Calculated properties

Formula & Space group & Case & Functional & Remark & Result & lab value \\
\hline
Fe(BF$_{4}$)F & C2/c & - & r2SCAN+U & - & volumetric mass density 2.93 g/cm³; energy relative to competing phases -41 meV atom⁻¹ & - \\
Mn2FeCl7 & P-1 & - & r2SCAN+rVV10 & - & E$_{f}$ -1.4 eV per atom & - \\
Fe$_{7}$O$_{10}$ & C2/m & - & r2SCAN+U & - & maximum local magnetic moment 3.87 μB; μ_0M_s 0.00 T; energy advantage of parallel spin alignment over the best alternative arrangement -155.4 meV per magnetic atom & - \\
antimony selenoiodide & Pnma & - & DFT-r2SCAN & - & DOS effective mass of electrons m$_{de}$ 0.98 m₀; electron effective mass in the lightest direction 0.21 m₀; effective electron mass m$_{n}$* in the direction of largest mass 0.84 m₀; energy separation to the next conduction band at the CBM 0.16 eV; DOS effective mass m$_{d}$* for holes 2.97 m₀; m$_{h}$* along the lightest direction 0.77 m₀ & - \\
cubic ruthenium diselenide & - & - & PET-OMAD-S (machine-learned potential) & without LO-TO splitting & top zone-centre optical mode 271 1/cm & - \\
rubidium & Im$\bar{3}$m & - & DFT (LDA) & - & mean atomic volume 77 Å³ per atom & volume 88.37 Å³/atom (77 K, diffraction) \\
GaP containing 10^18.5 Be atoms/cm³, grown at 800 °C and anion richness 1 (0 = anion-poor, 1 = anion-rich) & - & - & r2SCAN & - & log10 of the hole concentration in cm⁻³ 18.41; acceptor ionization energy 0.0392 eV; compensating charge density (log10 of the value in cm⁻³) 16.17; chemical-potential supersaturation -0.0957 eV & - \\
Ca2MgPt2 & Immm & - & DFT-r2SCAN & - & magnetization M 0.0 μ_B/atom & - \\
EuIF & P4/nmm & - & r2SCAN+U, with Eu²⁺ and U = 5 eV & - & energy gap E$_{g}$ including the 4f states at the r2SCAN+U level 3.54 eV & - \\
BAs grown in a hydrogen ambient (10^−3 bar, 900 °C, anion share 0) with Be at a doping level of 10^18.5 cm⁻³ and given a post-growth anneal at 575 °C & - & - & HSE (25% exact exchange, 33% in cubic BN) defect energies in mass action & an upper limit & compensating charge density (log10 of the value in cm⁻³) 12 & - \\
Hg$_{4}$ZnS$_{5}$ & R3m & ε$_{biax}$ = -1.6% in the (10$\bar{1}$0) plane & PBE+D3 & - & calculated band gap 0.0 eV & - \\
Lu$_{2}$NbO$_{5}$F & P2/c & - & DFT-HSE06 & - & calculated E$_{g}$^dir 5.14 eV; volumetric mass density 8.05 g/cm³; energy relative to competing phases 27 meV atom⁻¹ & - \\
CaF2 & Fm-3m & - & PBE+SOC & - & calculated smallest direct gap 7.647 eV & smallest direct gap 12.1 eV (far-UV reflectance) \\
Li2Nb3B4O3 & P-3m1 & - & DFT-PBE & - & volumetric mass density 5.21 g/cm³; cohesion energy 6.27 eV per atom; total DOS at the Fermi energy 0.26 per eV per atom & - \\
KFePdF$_{6}$ & Pmma & - & r2SCAN+U & - & magnetization M 0.0 μ_B/atom & - \\
Li$_{2}$TiS$_{2}$ & P$\bar{3}$m1 & - & DFT-r2SCAN & - & volumetric mass density 2.67 g/cm³; energy relative to competing phases 145 meV atom⁻¹; cohesion energy 4.17 eV per atom & - \\